DFT results

r²SCAN gives antiperovskite SnBa3O (-3% biaxial strain in the (001) plane) a cell volume per atom of 31 Å³/atom. When unstrained SnBa3O (Pm-3m) is measured, the volume is 32.34 Å³/atom (diffraction).

r²SCAN+rVV10 with HSE06 band edges predicts that F-43m BP(110) on Fd-3m Ag2MoO4(110) has a band offset VBM(BP) − VBM(Ag2MoO4) of 1.21 eV and a band offset CBM(BP) − CBM(Ag2MoO4) of -0.34 eV.